DFT results

AgAu2Zn4 (space group R-3m) by DFT-r2SCAN => average volume per atom 17 Å3/atom
Ba3Sr3S2Se4 (space group C2) by DFT-r2SCAN => average volume per atom 33 Å3/atom
MoO3 (space group P2/c) by r²SCAN+U => average volume per atom 14 Å3/atom [observed: MoO3 (Pnma): volume = 12.69 Å³/atom (diffraction)]
LiPb2NiO6 (space group P1) by r²SCAN+U => average volume per atom 12 Å3/atom
ordered CsCd1.5Zn0.5F6 (space group R-3m) by DFT-r2SCAN => average volume per atom 18 Å3/atom
Mg6GaSn2 (space group Immm) by OFR2 => average volume per atom 24 Å3/atom
BaCa2LaAu4 (space group R-3m) by DFT-r2SCAN => average volume per atom 27 Å3/atom
Hf5BSn3 (space group P63/mcm) by DFT-r2SCAN => average volume per atom 20 Å3/atom
Ta4GeB (space group P4/mcc) by DFT-r2SCAN => average volume per atom 15 Å3/atom
HfZrN (space group P2/m) by DFT-PBEsol => average volume per atom 16 Å3/atom
ZrO2 (space group Pbcn), no spin by r²SCAN+U => average volume per atom 12 Å3/atom [observed: ZrO2 (P21/c): volume = 11.88 Å³/atom (diffraction)]
Ag2P2O7 (space group C2/m) by DFT-r2SCAN => average volume per atom 13 Å3/atom